* 2H-SnS2 in P-3m1, -1.5% (0001) biaxial strain: r²SCAN+D3(BJ) a-axis length 3.603 angstrom, cell length c 6.010 angstrom, density 4.492 g/cm3, average nearest-neighbor distance 2.554 angstrom, minimum first-shell distance around Sn 2.554 angstrom, first-shell Sn bond distance (max.) 2.554 angstrom; vs measured: unstrained SnS2 (1T layered, P-3m1): a = 3.65, c = 5.9 Å; unstrained SnS2 (hexagonal, P-3m1): density 4.5 g/cm³
* Cr23C6 in Fm-3m: AM05 a-axis length 10.420 angstrom; vs measured: a = 10.638 Å (cubic)
* NiPd2Co2Fe5 in P4/mmm, Cr_Fe (next to 4 Co, 4 Fe and 4 Pd), 20% Cr-doped: GGA-PBEsol a-axis length 2.588 angstrom, cell length c 17.48 angstrom, mean dopant-site bond length (CN = 12) 2.554 angstrom, volume change per atom -1.118 %
* Ba3RuSb2O6 in P-3m1: r²SCAN a-axis length 5.814 angstrom, cell length c 6.996 angstrom, density 6.913 g/cm3, average nearest-neighbor distance 2.232 angstrom, avg. distance from Ba to its 6 NNs 2.839 angstrom
* Cd4CuIrBa2 in Amm2: GGA-PBEsol a-axis length 8.046 angstrom, cell parameter along the b axis 4.436 angstrom, cell length c 11.04 angstrom, density 8.262 g/cm3, average nearest-neighbor distance 2.850 angstrom
* Zr2N2Te in P-3m1, under uniaxial strain of +1.5% in the [11-20] direction: r²SCAN a-axis length 3.696 angstrom, cell length c 7.068 angstrom, density 6.645 g/cm3, average nearest-neighbor distance 2.346 angstrom, minimum first-shell distance around Zr 2.157 angstrom, first-shell Zr bond distance (max.) 2.186 angstrom
* PtSiS in Pca21, at 5 GPa: r²SCAN a-axis length 5.743 angstrom, cell parameter along the b axis 5.824 angstrom, cell length c 5.691 angstrom, density 8.906 g/cm3, average nearest-neighbor distance 2.253 angstrom, minimum first-shell distance around S 2.201 angstrom
* Cu2CdSiS2Te2 in C2, Bi substituting for Te, 1 in 8: r²SCAN a-axis length 12.33 angstrom, cell parameter along the b axis 5.799 angstrom, cell length c 5.813 angstrom, mean dopant-site bond length (CN = 4) 2.704 angstrom, volume change per atom 0.496 %
* SnGe5 in Cm: r²SCAN a-axis length 7.143 angstrom, cell parameter along the b axis 4.128 angstrom, cell length c 10.11 angstrom, density 5.365 g/cm3, average nearest-neighbor distance 2.486 angstrom, avg. distance from Sn to its 4 NNs 2.596 angstrom
* Cu2AgPSe4 in I-42m, Mn_Cu, 1 out of 8: r²SCAN a-axis length 5.807 angstrom, cell length c 10.50 angstrom, mean dopant-site bond length (CN = 4) 2.491 angstrom, volume change per atom 1.771 %
* ThLi2Rb2O4 in C2/m, Ta_Th, 16.7% Ta-doped: r²SCAN a-axis length 12.67 angstrom, cell parameter along the b axis 3.571 angstrom, cell length c 6.725 angstrom, mean dopant-site bond length (CN = 6) 2.081 angstrom, volume change per atom -2.376 %
* SnPt6Nb in P4/mmm: r²SCAN a-axis length 3.992 angstrom, cell length c 8.052 angstrom
* Co11Cu3 in P-6m2, Au substituting for Cu (site 1 of 2), 16.7% Au: r²SCAN a-axis length 2.505 angstrom, cell length c 28.82 angstrom, mean dopant-site bond length (CN = 12) 2.663 angstrom, volume change per atom 2.882 %
* YMg3 in Pm-3m: r²SCAN a-axis length 4.660 angstrom
* BiAuCa in F-43m: r²SCAN a-axis length 6.908 angstrom; vs measured: a = 6.851 Å (diffraction)
* Fe7Pd9 in I4/mmm, +0.5% biaxial strain in the (110) plane: GGA-PBEsol (remark: not the ground state) a-axis length 7.731 angstrom, cell length c 7.226 angstrom, density 10.37 g/cm3, average nearest-neighbor distance 2.600 angstrom, minimum first-shell distance around Pd 2.581 angstrom, first-shell Pd bond distance (max.) 2.782 angstrom
* Al5AsSb4 in R3m: r²SCAN a-axis length 4.303 angstrom, cell length c 52.72 angstrom, density 4.106 g/cm3, average nearest-neighbor distance 2.608 angstrom, minimum first-shell distance around As 2.469 angstrom, first-shell As bond distance (max.) 2.583 angstrom
* Cu5Ge in C2/m: r²SCAN a-axis length 8.081 angstrom, cell parameter along the b axis 3.693 angstrom, cell length c 5.117 angstrom, density 8.966 g/cm3, average nearest-neighbor distance 2.517 angstrom, interaxial angle β in the conventional cell 108.8 deg
* ThBaCs2S4 in P2/m, As_S (next to 1 Th), 6.25% As-doped: r²SCAN a-axis length 7.828 angstrom, cell parameter along the b axis 4.379 angstrom, cell length c 8.505 angstrom, mean dopant–nearest-neighbour distance 2.985 angstrom, volume change per atom 1.001 %
* Hg2Cd2MgTe5 in I-4m2: HSE a-axis length 4.632 angstrom, cell length c 32.65 angstrom, density 6.110 g/cm3, average nearest-neighbor distance 2.828 angstrom, minimum first-shell distance around Te 2.800 angstrom, first-shell Te bond distance (max.) 2.845 angstrom
* TiHfSSe3, Ga_Ti in a sheet, 1 out of 6: r²SCAN a-axis length 3.685 angstrom, cell parameter along the b axis 6.260 angstrom, separation of the outermost nuclei along the surface normal 3.359 angstrom, mean dopant-site bond length (CN = 6) 2.760 angstrom, relative variation of the area per atom 0.507 %
* forsterite (Mg2SiO4) in Pnma: SCAN a-axis length 10.146 angstrom, cell parameter along the b axis 5.946 angstrom, cell length c 4.736 angstrom; vs measured: a = 10.193, b = 5.977, c = 4.752 Å (296 K, diffraction, on the paper's own axes)
* Ba2SnTe3 in C2/c, +1.5% biaxial strain in the (001) plane: HSE a-axis length 15.54 angstrom, cell parameter along the b axis 7.058 angstrom, cell length c 9.570 angstrom, density 5.176 g/cm3, average nearest-neighbor distance 3.242 angstrom, minimum first-shell distance around Ba 3.463 angstrom
* YSeF in P63/mmc: r²SCAN a-axis length 3.979 angstrom, cell length c 8.009 angstrom
* YRhC2 in C2: r²SCAN a-axis length 4.667 angstrom, cell parameter along the b axis 6.493 angstrom, cell length c 3.521 angstrom, density 6.718 g/cm3, average nearest-neighbor distance 1.865 angstrom, avg. distance from Y to its 14 NNs 2.862 angstrom
* monoclinic ZnAs2: PBE0 a-axis length 9.308 angstrom, cell parameter along the b axis 7.736 angstrom, cell length c 8.050 angstrom, angle β between lattice vectors a and c 102.49 deg; vs measured: a = 9.287, b = 7.691, c = 8.01 Å (X-ray diffraction, on the paper's own axes)
* TeBr3 in Cm, under an applied pressure of 2 GPa: HSE06+D3 a-axis length 6.588 angstrom, cell parameter along the b axis 11.41 angstrom, cell length c 6.940 angstrom, density 4.927 g/cm3, average nearest-neighbor distance 2.610 angstrom, minimum first-shell distance around Br 2.539 angstrom
* cubic VSrO3: r²SCAN a-axis length 3.841 angstrom, density 5.467 g/cm3, average nearest-neighbor distance 2.080 angstrom; vs measured: a = 3.841 Å (diffraction)
* HfTiZn2 in P4/mmm: r²SCAN a-axis length 3.198 angstrom, cell length c 6.416 angstrom
* Ca3HfPd4 in P4/mmm: r²SCAN a-axis length 3.414 angstrom, cell length c 14.30 angstrom
* eulytine (Bi4Si3O12): B3LYP a-axis length 10.491 angstrom; vs measured: a = 10.27 Å (eulytite)
* RhSb3 in Im-3: optB88-vdW a-axis length 9.389 angstrom; vs measured: a = 9.23 Å (CoAs3 type)